When SrRuF5 (C2/c) is calculated with HSE06 hybrid DFT, the calculated energy gap is 2.67 eV. When SrLaGa2 (010) (P2_1/m) (10.8 Å thin film) is calculated with HSE06 hybrid DFT, the calculated energy gap is 0.00 eV. In the lab, MgSiAs2 (I-42d) shows a band gap of 1.83 eV. We ran DD-r2SCANH with spin-orbit coupling on chalcopyrite magnesium silicon arsenide (I-42d) and found that its calculated energy gap is 1.96 eV. We ran HSE03+SOC on GaInF4 (C2/c) and found that its calculated energy gap is 3.03 eV.